DFT results

Calculations on beta-BaCu₄S₃ with r2SCAN shifted to the HSE06 gap yield a calculated onset above band gap of 0.59 eV, an onset of direct absorption at 10 per μm of 2.60 eV, a direct absorption at 589 nm of 5.2 per μm and an efficiency of an ideal solar cell 0.5 μm thick by direct absorption of 17.2 %. Calculations on LuI₃ (lutetium iodide) (space group R3̄, rhombohedral) with r2SCAN+rVV10 yield a volume of 40.4 Å³/atom. With r2SCAN with the coupling to phonons, we obtain for Hf3GeN (space group Cmcm) a Sommerfeld coefficient γ in r2SCAN of 6.97 mJ/(mol K²). Calculations on intermetallic NiHgGa (space group P4₂/mmc, tetragonal) with PBEsol yield an energy of formation of -0.10 eV/atom. With r2SCAN+U, we obtain for KCeVWO₆ (space group Cm, monoclinic) a distance to the next valence band of its spin of 0.18 eV. With r2SCAN+rVV10, we obtain for C₂₄H₂₄I₂S₂Si₂ (space group P1̄, triclinic) an elastic constant (C11) of 12.1 GPa, an elastic constant (C12) of 9.8 GPa, an elastic constant (C13) of 8.8 GPa, an elastic constant (C22) of 13.4 GPa, an elastic constant (C23) of 9.0 GPa and an elastic constant (C33) of 20.6 GPa. Calculations on the (102) surface of ZnMnO2 (space group I-42d) with r2SCAN yield a surface ionization energy of 4.68 eV. With r2SCAN, we obtain for Ca₃In₂P₄ (calcium indium phosphide) (space group Pnnm, orthorhombic) a mean phonon frequency (Ca) of 165 cm-1, a mean phonon frequency (In) of 122 cm-1 and a mean phonon frequency (P) of 240 cm-1. Calculations on Bi₃HfNbO₉ (bismuth hafnium niobium oxide) (space group P2₁, monoclinic) with r2SCAN yield a distance to the next valence band of 0.04 eV. Calculations on K₃Y₃PaS₈ (potassium yttrium protactinium sulfide) (space group R3̄m, rhombohedral) with r2SCAN+rVV10 yield an electrons per atom (filled shells, K 3p) of 6.0, a band centre from the valence band top (filled shells, K 3p) of -14.81 eV, an electrons per atom (filled shells, Y 4d) of 1.7, an electrons per atom (filled shells, Pa 6d) of 2.4, an electrons per atom (filled shells, Pa 5f) of 1.8 and a band centre from the valence band top (filled shells, Pa 5f) of -1.33 eV. Calculations on CuSiO₃ (space group Pmma, orthorhombic) ((001) in-plane biaxial strain of +1%) with HSE06+D3(BJ) (remark: not the ground state) yield a volume of 11.3 Å³/atom. In experiments on unstrained CuSiO3 (R-3), the volume is 15.50 Å³/atom (diffraction). Calculations on an Y-on-In substitution (YIn) in D019 Ti₃In (space group P6₃/mmc, hexagonal) (substitution level 1/6) with r2SCAN yield a lattice constant a of 5.955 Å, a lattice constant c of 4.794 Å, a mean distance from the doped site to its 12 nearest neighbours of 3.018 Å and a change in volume per atom of 2.236 %. With r2SCAN+rVV10, we obtain for Sn8Sb4Te3 (space group C2/m) a resistivity times mean free path along worst axis of 29.3 ×10⁻¹⁶ Ω m². With r2SCAN+rVV10, we obtain for Ba₂NpS₆ (barium neptunium sulfide) (space group P4₂/nmc, tetragonal) a field gradient Vzz (Ba) of 6.60 ×10²¹ V/m², a field gradient's asymmetry (Ba) of 0.37, a quadrupole coupling size (Ba) of 37.7 MHz and a highest NQR line (Ba) of 19.3 MHz. Calculations on the (110) surface of Ba₂ZnN₂ (barium zinc nitride) (space group I4/mmm, tetragonal) (outermost layer Ba₂ZnN₂, subsurface Ba₂ZnN₂) with r2SCAN yield a surface energy of 0.42 J/m2. With r2SCAN, we obtain for Sr2GdRuO6 (space group I4/m) an electron mass (in the ab plane) of 0.46 m_e. Calculations on MgCdSn₂As₄ (magnesium cadmium tin arsenide) (space group I4̄, tetragonal) with r2SCAN+rVV10 yield an isochoric specific heat at 298 K of 0.279 J/(g K). With r2SCAN, we obtain for the (210) surface of V₃Zn₂N (vanadium zinc nitride) (space group P4₁32, cubic) a surface energy of 2.70 J/m2. With r2SCAN with HSE06 band edges, we obtain for a C-on-O substitution (CO) in calcite-type ScBO₃ a unpaired electrons (charge +4) of 0.00, a unpaired electrons (charge +3) of 1, a unpaired electrons (charge +2) of 0.00, a unpaired electrons (charge +1) of 1, a unpaired electrons (charge 0) of 0.00 and a unpaired electrons (charge -1) of 1. With AM05, we obtain for WCo3Al2 (space group P4/mmm) (-0.75% biaxial strain in the (001) plane) a density of states within about 0.2 eV of the Fermi level of 0.470 states/eV per atom, an energy relative to the unstrained cell of 1.645 meV/atom and a mean in-plane stress, positive in tension of -3.012 GPa. With r2SCAN, we obtain for ThCoSiC (space group P4/nmm, tetragonal) a states at the Fermi level per eV per atom of its element (Th 6d) of 0.40, a states at the Fermi level per eV per atom of its element (Th 5f) of 0.21, a states at the Fermi level per eV per atom of its element (Co 3d) of 0.51, a states at the Fermi level per eV per atom of its element (Si 3p) of 0.15 and a states at the Fermi level per eV per atom of its element (C 2p) of 0.22. With r2SCAN+rVV10, we obtain for 77SiO₂·23SrO glass (remark: a learned potential made the glass; the cells have voids; this method failed its lab check; its conductivities tend to be low) a Allen-Feldman thermal conductivity (100 K) of 0.386 W/(m K), a Allen-Feldman thermal conductivity (150 K) of 0.516 W/(m K), a Allen-Feldman thermal conductivity (200 K) of 0.607 W/(m K), a Allen-Feldman thermal conductivity (250 K) of 0.673 W/(m K), a Allen-Feldman thermal conductivity (400 K) of 0.793 W/(m K) and a Allen-Feldman thermal conductivity (500 K) of 0.838 W/(m K). With r2SCAN, we obtain for La₃ZnAlS₇ (lanthanum zinc aluminum sulfide) (space group P6₃, hexagonal) an isochoric specific heat at 298 K of 0.371 J/(g K). Calculations on PbTiO₃ (lead titanium oxide) (space group R3̄c, rhombohedral) with HSE06 yield a calculated least direct gap of 2.68 eV, a calculated band gap with spin-orbit coupling of 2.64 eV and a calculated least direct gap with spin-orbit coupling of 2.66 eV.